{"formula": "Ir5V3", "sg": "#38", "xc": "MS-PBEl", "volume [Å³/atom]": 13.6}
{"formula": "Sn7Pt2Sr3", "sg": "#65", "xc": "r2SCAN meta-GGA", "volume [Å³/atom]": 27.0}
{"formula": "PdNi3GeSi3", "sg": "R3", "xc": "SevenNet-0 (machine-learned potential)", "volume [Å³/atom]": 12.5}
{"formula": "C6H18Cl4P2Si", "sg": "#14", "case": "pressure: 2 GPa", "xc": "PET-OMAD-S+D3(BJ) (machine-learned potential)", "volume [Å³/atom]": 9.3, "measured": "C6H18Cl4P2Si (P21/c) at ambient pressure: volume 11.17 Å³/atom (120 K, diffraction)"}
{"formula": "PbSnIn2", "sg": "#119", "xc": "PET-OMAD-S (machine-learned potential)", "remark": "doubtful: it relaxed to a cell whose proportions differ from the given one's by over 8%", "volume [Å³/atom]": 27.1}
{"formula": "Al7Mn5Sc6", "sg": "#193", "xc": "r2SCAN meta-GGA", "volume [Å³/atom]": 17.6}
{"formula": "InGa3B4As6Sb2", "sg": "P1", "xc": "DFT (PBEsol)", "volume [Å³/atom]": 19.5}
{"formula": "In2SrO4", "sg": "#227", "xc": "r2SCAN meta-GGA", "volume [Å³/atom]": 15.2, "measured": "In2SrO4 (Pnma): volume 13.10 Å³/atom (diffraction)"}
{"formula": "AgKRbSeCl", "sg": "#129", "xc": "r2SCAN+rVV10", "volume [Å³/atom]": 29.6}
{"formula": "In3BP3Sb", "sg": "#38", "xc": "r2SCAN+D3(BJ)", "volume [Å³/atom]": 23.4}
{"formula": "Sr0.967Ag0.033O", "sg": "Fm-3m", "case": "random alloy", "xc": "r2SCAN meta-GGA", "volume [Å³/atom]": 17.0}
{"formula": "Zn4O3S", "sg": "#121", "case": "ε_[110] = -0.8%, uniaxial", "xc": "r2SCAN meta-GGA", "volume [Å³/atom]": 13.4}
{"formula": "Pd5Mo", "sg": "#65", "xc": "r2SCAN meta-GGA", "volume [Å³/atom]": 14.9}
{"formula": "Sc4YBN6", "sg": "#10", "xc": "PET-MAD-S 1.6 (machine-learned potential)", "volume [Å³/atom]": 11.3}
{"formula": "Tl3Sc3PaSe8", "sg": "R-3m", "xc": "r2SCAN+rVV10", "volume [Å³/atom]": 27.9}
{"formula": "CaC2-type BaO2", "xc": "r2SCAN+rVV10", "volume [Å³/atom]": 16.4, "measured": "volume 16.33 Å³/atom (diffraction)"}
{"formula": "CsSbTe2", "sg": "#160", "xc": "DFT (PBEsol)", "volume [Å³/atom]": 38.2}
{"formula": "Be4V2O9", "sg": "P-4", "xc": "r2SCAN meta-GGA", "volume [Å³/atom]": 10.7}
{"formula": "gamma-InSe", "sg": "#160", "xc": "B3LYP", "remark": "it relaxed far from the starting structure", "volume [Å³/atom]": 48.5}
{"formula": "Ga2Pd2ScY", "sg": "#164", "xc": "r2SCAN meta-GGA", "volume [Å³/atom]": 18.6}
{"formula": "HfCrNa2S4", "sg": "#10", "xc": "r2SCAN meta-GGA", "volume [Å³/atom]": 19.7}
{"formula": "AlIn2N2Sb", "sg": "#164", "xc": "DFT (PBEsol)", "volume [Å³/atom]": 15.4}
{"formula": "AgY2Cd", "sg": "#123", "case": "-1.2% equibiaxial strain in (001)", "xc": "DFT (PBEsol)", "volume [Å³/atom]": 23.9}
{"formula": "TaAs", "sg": "#71", "xc": "DFT (PBEsol)", "volume [Å³/atom]": 17.1}
{"formula": "BiNi2InO6", "sg": "R3", "xc": "r2SCAN+U", "volume [Å³/atom]": 11.6}
{"formula": "RhSc2", "sg": "#123", "xc": "r2SCAN meta-GGA", "volume [Å³/atom]": 19.4}
{"formula": "NiBaSi", "sg": "#198", "xc": "r2SCAN meta-GGA", "volume [Å³/atom]": 22.6}
{"formula": "Nb2TaZrN4", "sg": "#99", "xc": "DFT (PBEsol)", "volume [Å³/atom]": 10.8}
{"formula": "Nb4CoSi", "sg": "P4/mcc", "xc": "r2SCAN meta-GGA", "volume [Å³/atom]": 15.9}
{"formula": "NdHO", "sg": "#129", "xc": "r2SCAN meta-GGA", "volume [Å³/atom]": 14.5}
{"formula": "RhV", "sg": "#51", "xc": "DFT-LDA", "volume [Å³/atom]": 12.9, "measured": "RhV (P4/mmm): volume 13.58 Å³/atom (diffraction)"}
{"formula": "BaSrPt2Ge6", "sg": "Amm2", "xc": "r2SCAN meta-GGA", "volume [Å³/atom]": 21.2}